DFT results

Formula, Space group, Case, Theory, Remark, Result, expt.
Na₂ZnCl₄, I-42m, -, r2SCAN+rVV10, -, cell volume per atom 28.5 Å^3/atom, -
CoNiGeSi, Pmc2₁, uniaxial strain ε = -3% along [100], DFT-LDA, -, density of states within about 0.2 eV of the Fermi energy 0.359 states/eV per atom; energy relative to the unstrained structure 2.215 meV/atom; uniaxial stress σ (positive in tension) -1.764 GPa, -
CaSiF₆, R3, -, r2SCAN meta-GGA, without LO-TO splitting, highest optical phonon frequency at Γ 746 cm⁻¹, -
YGaN₂, P-4m2, under biaxial strain of +0.75% in the (110) plane, LAK, -, average electron effective mass 0.24 m0, -
SrTeI, P21/c, -, r2SCAN+rVV10, -, "m*_DOS,e 1.47 m0; lightest principal electron mass 0.36 m0; m*e along the heaviest axis 3.57 m0; vertical energy gap from the conduction band edge to the next band up 0.15 eV; hole DOS mass 1.60 m0; lowest hole effective mass in any crystal direction 0.08 m0", -
KIO₄, P2/c, -, the RPA on formation and cohesion (on PBEsol's orbitals), -, RPA cohesive energy 2.59 eV per atom, -
TiMo₂C₂, P-3m1, -, PBEsol with the coupling to phonons, -, electronic specific heat coefficient γ 6.04 mJ/(mol K²), -
KInHf₂O₆, P4/mmm, under 7.5 GPa pressure, r2SCAN meta-GGA, -, cell volume per atom 12.8 Å^3/atom, -
B1 TaC, -, -, DFT-LDA, -, density of states within about 0.2 eV of the Fermi energy 0.308 states/eV per atom; average Fermi velocity 9.667 10⁵ m/s, -
2H-SnS₂, -, under biaxial strain of +2% in the (0001) plane, r2SCAN+D3(BJ), -, average electron effective mass 0.44 m0, -
DyPd2Pb, Fm-3m, -, r2SCAN meta-GGA, -, E_f -0.76 eV per atom, -
AgSbI₄, C2/c, -, r2SCAN+rVV10, -, crystal density 5.50 g/cc; energy relative to competing phases 10 meV/atom; cohesion energy 2.29 eV per atom, -
LiH, Fm-3m, -, r2SCAN+D4, -, cell volume per atom 7.9 Å^3/atom, volume = 8.45 Å³/atom (diffraction)
YPO4, I41/amd, on the lattice of YVO4, GGA-PBE, -, lowest optical-branch frequency at the BZ center (negative for an imaginary mode) 134.1 cm⁻¹, -
YCuTe2, P3m1, -, r2SCANh, -, magnetization M 0.00 μB per atom, -
GdVC₂, P6₃/mmc, -, r2SCAN meta-GGA, -, magnetization M 1.74 μB per atom, -
rutile SnO₂, -, -, GW (G₀W₀@PBE), -, "theoretical direct gap Eg,dir 2.411 eV", "optical gap = 3.63 eV (powder, diffuse reflectance)"
CsOs2B2, I4/mmm, "wavelength: 633, thickness: 10", "r2SCAN, from the optical spectrum", -, ħω_p (Drude) 3.59 eV, -
WMo₂S₆, Cm, "two-dimensional structure, 1-layer slab", optB88-vdW, -, surface electron affinity 4.24 eV, -
Tl₄SiO₄, I-4, -, r2SCAN meta-GGA, -, E_f -1.47 eV per atom, -
RbLuO2, I-42d, -, "r2SCAN, of the electrons alone, at long wavelengths", -, RI 1.720; birefringence 0.016, -
Tl4V2O7, P-3m1, -, HSE06 hybrid DFT, -, theoretical Eg (direct) 3.29 eV; theoretical energy gap including spin-orbit interaction 3.02 eV, -
Ni4Si7B2, P-42m, -, GGA-PBE, -, cell volume per atom 12.7 Å^3/atom, -
PdCuSn₂, P-3m1, -, DFT-LDA, -, density of states within about 0.2 eV of the Fermi energy 0.335 states/eV per atom; average Fermi velocity 10.18 10⁵ m/s, -
Li₄AgH₃, R-3m, -, optB86b-vdW, -, magnetization M 0.00 μB per atom, -
LiLa2FeO6, R-3, -, r2SCAN+rVV10, -, crystal density 6.55 g/cc; energy relative to competing phases -85 meV/atom; cohesion energy 6.06 eV per atom, -
B3 BeS, -, -, GGA-PBEsol, -, GH 66.15 GPa; polycrystalline Young's modulus (Hill) 161.8 GPa; C11 160.3 GPa; C12 65.70 GPa; C44 82.84 GPa, -
GaAl₂Sb₂As, I-4m2, -, GGA-PBE, -, transverse elastic wave velocity in the polycrystal 2.697 km s⁻¹; Debye temperature from elastic wave velocities 294.5 K, -
Fe₃Zn, P6₃/mmc, -, r2SCAN meta-GGA, -, maximum local magnetic moment 2.74 μ_B; magnetization 1.86 T; abs((N_↑ − N_↓)/(N_↑ + N_↓)) at EF 68 %; ferromagnetic stabilization energy relative to the lowest competing magnetic order 58.7 meV per magnetic atom, -
Mg3SbAs, Pnma, -, r2SCAN+rVV10, -, crystal density 3.66 g/cc; energy relative to competing phases 51 meV/atom; cohesion energy 2.85 eV per atom, -
K₂Li₂Be₃F₁₀, Fdd2, -, r2SCAN+rVV10, -, magnetization M 0.00 μB per atom, -
KZnSb, P-6m2, under biaxial strain of +3% in the (0001) plane, PET-MAD-S 1.6 (machine-learned potential), -, energy relative to the unstrained structure 17.32 meV/atom; ⟨σ∥⟩ (tension positive) 2.765 GPa, -